Computed values

EuRh2Si2 [I4/mmm] was studied in PBE, where its net magnetization equals 1.37 μB/atom. Experiment gives it a saturation moment per atom of 1.4 μB (tetragonal, single crystal, in a saturating field, SQUID magnetisation).
Within PBE, NbMnP [Pnma] is found to have an enthalpy of formation of -0.84 eV per atom.
Within an independent-particle absorption spectrum (r²SCAN+rVV10, shifted to HSE06's gap), Rb2HgCl4 [P4/mmm] is found to have a Δn at 589 nm of 0.177, a RI at 589 nm of 1.72 and a theoretical energy of the absorption threshold above the fundamental gap of 1.32 eV.
Within PET-OMat-S (machine-learned potential), ZrO2 [P42/nmc] (+1% uniaxial strain along [110]) is found to have an average volume per atom of 11.6 A^3/atom. Experimentally, unstrained ZrO2 (P42/nmc) has a volume of 11.13 Å³/atom (diffraction).
W3Os [Pm-3n] was studied in PBE, where its ρ_calc equals 19.49 g cm⁻³, its energy relative to competing phases equals 70 meV atom⁻¹, its energy of cohesion equals 8.35 eV per atom and its density of states at the Fermi level equals 0.96 per eV per atom. Experimentally, W3Os (phase not stated) has a density of 19.9 g/cm³ (approximate).
Within r²SCAN+rVV10, La2RuI2 [P-3m1] is found to have an enthalpy of formation of -1.00 eV per atom.
Within PBE, TaNbMoP3 [P3m1] is found to have an average volume per atom of 15.5 A^3/atom.
CdMnWI7 [C2/m] was studied in r²SCAN+U+rVV10, where its largest atomic magnetic moment equals 4.62 μ_B, its net magnetization equals 0.00 T and its energy of the lowest non-ferromagnetic order relative to the ferromagnetic state equals -3 meV per magnetic atom.
Within r2SCAN, LaPdIn [P-62m] is found to have an average volume per atom of 24.2 A^3/atom.
Within PET-MAD, anharmonic (SCPH), on a structure that the potential relaxed and DFT didn't, Ta2O5 [I41/amd] (temperature: 300) is found to have a minimum static SCPH frequency in the supercell at room temperature with a machine-learning interatomic potential of 21 1/cm, a static frequency of the softest cell-doubling mode at room temperature (SCPH, machine-learned potential) of 21 1/cm, a lowest static optical phonon frequency at Γ, if that mode is polar (SCPH, ML potential, 300 K) of 31 1/cm, a lattice anharmonicity σ for thermal plus zero-point displacements at room temperature by SCPH with a machine-learning force field of 0.26, a F_vib(300 K, SCPH, MLIP) of 34.6 meV atom⁻¹ and a dynamical stabilization temperature (SCPH, machine-learned potential) of 0.0 K.
Ba3Sr [Fm-3m] was studied in PET-OMAD-S (machine-learned potential), where its transverse sound velocity v_t of the polycrystalline aggregate equals 1.199 km/s and its θ_D from the mean sound velocity equals 103.5 K.
Within PBE, ScInF6 [P-31c] is found to have a theoretical smallest direct band-gap energy E_g,dir of 5.66 eV.